Simulation summary

tetragonal Co2MnW in P4/mmm, tetragonal by r2SCAN meta-GGA → energy above hull (E_hull) 117 meV atom⁻¹, cohesive energy of the solid 5.16 eV/atom, N(EF) 0.65 per eV per atom, bare Sommerfeld coefficient 6.08 mJ/(mol K²), density 11.56 g cm⁻³, ΔEf with SOC 0.008 eV/atom
orthorhombic W2VCN2 in Amm2, orthorhombic by PBEsol+DMFT → linear specific heat coefficient γ 5.862 mJ/(mol K²)
Mg7Ga2Zn metallic glass by r2SCAN meta-GGA (remark: a learned potential made the glass) → S_vib(300 K) 4.17 k_B per atom, zero point energy EZP 30.5 meV atom⁻¹
rhombohedral CrInO3 in R-3, rhombohedral by r²SCAN+U → vibrational entropy at 50 K 4.0 J/(mol K), vibrational entropy at 100 K 17.0 J/(mol K), vibrational entropy at 200 K 52.5 J/(mol K), vibrational entropy at 298 K 85.5 J/(mol K), vibrational entropy at 600 K 160.0 J/(mol K), vibrational entropy at 1000 K 220.5 J/(mol K)
Y2TiAu3Al4 in P-4m2 by r2SCAN meta-GGA → energy above hull (E_hull) 77 meV atom⁻¹, cohesive energy of the solid 4.43 eV/atom, N(EF) 0.45 per eV per atom, bare Sommerfeld coefficient 10.7 mJ/(mol K²), density 7.82 g cm⁻³, ΔEf with SOC -0.705 eV/atom
orthorhombic CuRh5Y6 in Cmmm, orthorhombic, (010) facet, 7.2 Å film by PBEsol+DMFT → linear specific heat coefficient γ 19.70 mJ/(mol K²)
trigonal Re2Hf3Li in P-3m1, trigonal by r²SCAN, harmonic, at constant volume → Cv (r2SCAN, harmonic, T = 298 K) 139.2 J/(mol K)
tetragonal In3NbHf4 in P4/mmm, tetragonal by r2SCAN meta-GGA → energy above hull (E_hull) 69 meV atom⁻¹, cohesive energy of the solid 5.04 eV/atom, N(EF) 0.55 per eV per atom, bare Sommerfeld coefficient 10.40 mJ/(mol K²), density 11.24 g cm⁻³, ΔEf with SOC -0.160 eV/atom
NiSeS in P3m1 by r²SCAN+rVV10 → energy above hull (E_hull) 63 meV atom⁻¹, cohesive energy of the solid 3.90 eV/atom, N(EF) 0.42 per eV per atom, bare Sommerfeld coefficient 2.97 mJ/(mol K²), density 5.63 g cm⁻³
tetragonal CuNi2Sc in I4/mmm, tetragonal by r2SCAN meta-GGA → energy above hull (E_hull) 82 meV atom⁻¹, cohesive energy of the solid 4.59 eV/atom, N(EF) 0.33 per eV per atom, bare Sommerfeld coefficient 3.08 mJ/(mol K²), density 7.30 g cm⁻³
rhombohedral In4MnCaSe8 in R3m, rhombohedral by r²SCAN+rVV10 → energy above hull (E_hull) 71 meV atom⁻¹, cohesive energy of the solid 3.59 eV/atom, N(EF) 0.04 per eV per atom, bare Sommerfeld coefficient 1.4 mJ/(mol K²), density 5.25 g cm⁻³
SnGe2Te3 in Immm by r²SCAN+rVV10 → energy above hull (E_hull) 47 meV atom⁻¹, cohesive energy of the solid 3.28 eV/atom, N(EF) 0.006 per eV per atom, bare Sommerfeld coefficient 0.084 mJ/(mol K²), density 6.38 g cm⁻³, ΔEf with SOC -0.084 eV/atom
rhombohedral Ga4Pt2CoCa in R-3m, rhombohedral by PBEsol+DMFT → linear specific heat coefficient γ 18.872 mJ/(mol K²)
tetragonal CoFe4Hf5 in P4/mmm, tetragonal by r2SCAN meta-GGA → energy above hull (E_hull) 51 meV atom⁻¹, cohesive energy of the solid 5.71 eV/atom, N(EF) 0.37 per eV per atom, bare Sommerfeld coefficient 8.8 mJ/(mol K²), density 12.57 g cm⁻³, ΔEf with SOC -0.198 eV/atom
hexagonal Tc2C in P6_3/mmc, hexagonal by r2SCAN meta-GGA → energy above hull (E_hull) 0.0 meV atom⁻¹, cohesive energy of the solid 6.80 eV/atom, N(EF) 0.33 per eV per atom, bare Sommerfeld coefficient 2.34 mJ/(mol K²), density 10.21 g cm⁻³
rhombohedral WHo6O12 in R-3, rhombohedral by r2SCAN meta-GGA → constant-volume heat capacity at 50 K 72 J/(mol K), constant-volume heat capacity at 100 K 169 J/(mol K), constant-volume heat capacity at 200 K 304 J/(mol K), constant-volume heat capacity at 298 K 374 J/(mol K), constant-volume heat capacity at 600 K 443 J/(mol K), constant-volume heat capacity at 1000 K 462 J/(mol K)
Co5Ge in P2/m by PBEsol+DMFT → linear specific heat coefficient γ 68.58 mJ/(mol K²)
orthorhombic copper tetraborate (CuB4O7) in Cmcm, orthorhombic by r²SCAN+U, quasi-harmonic to first order, at constant pressure, with the electrons' part, if any → CP (r²SCAN+U, T = 300 K) 150 J/(mol K)
hexagonal AlInY in P-6m2, hexagonal by r2SCAN meta-GGA → energy above hull (E_hull) 56 meV atom⁻¹, cohesive energy of the solid 3.90 eV/atom, N(EF) 0.38 per eV per atom, bare Sommerfeld coefficient 2.70 mJ/(mol K²), density 5.56 g cm⁻³
monoclinic SnBi3Se6 in P2_1/m, monoclinic by r²SCAN+rVV10 → energy above hull (E_hull) 79 meV atom⁻¹, cohesive energy of the solid 3.10 eV/atom, N(EF) 0.30 per eV per atom, bare Sommerfeld coefficient 7.1 mJ/(mol K²), density 6.95 g cm⁻³, ΔEf with SOC -0.286 eV/atom
amorphous germanium-tellurium-sulfur (5 at.% Ge, 52 at.% Te and 43 at.% S) by r²SCAN+rVV10 (remark: a learned potential made the glass) → S_vib(300 K) 5.06 k_B per atom, zero point energy EZP 28.0 meV atom⁻¹
C40 CrSi2 in P6222 by PET-OMAD-S (machine-learned potential) → lowest Γ-point phonon frequency excluding acoustic modes (imaginary reported as negative) 192.0 cm-1, direction-averaged CLTE at 300 K 7.837 ×10⁻⁶ K⁻¹, α⊥c(300 K) 9.046 ×10⁻⁶ K⁻¹, αc at 300 K 5.419 ×10⁻⁶ K⁻¹, thermodynamic Grüneisen parameter γth at 300 K 1.621, Cp at 300 K 61.95 J/(mol K) [measured: linear thermal expansion coefficient 13 10⁻⁶/K (hexagonal), linear thermal expansion coefficient 14.58 10⁻⁶/K (in the basal plane, 295 to 800 K, powder X-ray diffraction), linear thermal expansion coefficient 7.4 10⁻⁶/K (along c, 293 to 873 K), Grüneisen parameter 2 (295 K, approximate), heat capacity 63.58 J/(mol K) (298.15 K)]
ScNi2Si3 in I4/mmm by r2SCAN meta-GGA → vibrational entropy at 50 K 5.4 J/(mol K), vibrational entropy at 100 K 31.2 J/(mol K), vibrational entropy at 200 K 91.8 J/(mol K), vibrational entropy at 298 K 139.8 J/(mol K), vibrational entropy at 600 K 236.4 J/(mol K), vibrational entropy at 1000 K 311.4 J/(mol K)
Y2ZnMnO6 in P21/c by r²SCAN+U → constant-volume heat capacity at 50 K 23 J/(mol K), constant-volume heat capacity at 100 K 74 J/(mol K), constant-volume heat capacity at 200 K 153 J/(mol K), constant-volume heat capacity at 298 K 194 J/(mol K), constant-volume heat capacity at 600 K 233 J/(mol K), constant-volume heat capacity at 1000 K 243 J/(mol K)
SrFe4Am3O12 in Pm by r²SCAN+U → energy above hull (E_hull) 31 meV atom⁻¹, N(EF) 0.42 per eV per atom, bare Sommerfeld coefficient 20.0 mJ/(mol K²), density 8.67 g cm⁻³, ΔEf with SOC -2.536 eV/atom
SrZrSi2O7 in C2 by r2SCAN meta-GGA → vibrational entropy at 100 K 45 J/(mol K), vibrational entropy at 200 K 120 J/(mol K), vibrational entropy at 298 K 186 J/(mol K), vibrational entropy at 600 K 338 J/(mol K), vibrational entropy at 1000 K 468 J/(mol K)
Ag8Ga2Al3 in C2/m by r2SCAN meta-GGA → energy above hull (E_hull) 81 meV atom⁻¹, cohesive energy of the solid 3.00 eV/atom, N(EF) 0.25 per eV per atom, bare Sommerfeld coefficient 7.7 mJ/(mol K²), density 7.85 g cm⁻³
tetragonal Zn2Rh2CaB in P4/mmm, tetragonal by r2SCAN meta-GGA → energy above hull (E_hull) 39 meV atom⁻¹, cohesive energy of the solid 4.22 eV/atom, N(EF) 0.35 per eV per atom, bare Sommerfeld coefficient 5.04 mJ/(mol K²), density 6.81 g cm⁻³
monoclinic Ga3NiMg3 in C2/m, monoclinic by r2SCAN meta-GGA → energy above hull (E_hull) 33 meV atom⁻¹, cohesive energy of the solid 2.84 eV/atom, N(EF) 0.33 per eV per atom, bare Sommerfeld coefficient 5.46 mJ/(mol K²), density 4.53 g cm⁻³
tetragonal In2Pd5Mg in I4/mmm, tetragonal by r2SCAN meta-GGA → energy above hull (E_hull) 63 meV atom⁻¹, cohesive energy of the solid 3.93 eV/atom, N(EF) 0.33 per eV per atom, bare Sommerfeld coefficient 6.24 mJ/(mol K²), density 9.97 g cm⁻³
rhombohedral niobium diboride (NbB2) in R-3m, rhombohedral by DFT (PBEsol) → 298.15 K entropy 45.00 J/(mol K) [measured: NbB2 (P6/mmm): standard entropy 37.7 J/(mol K) (298 K)]
LaNiSn2 in Cmcm by r2SCAN meta-GGA → energy above hull (E_hull) 0.0 meV atom⁻¹, cohesive energy of the solid 4.47 eV/atom, N(EF) 0.47 per eV per atom, bare Sommerfeld coefficient 4.44 mJ/(mol K²), density 7.67 g cm⁻³, ΔEf with SOC -0.699 eV/atom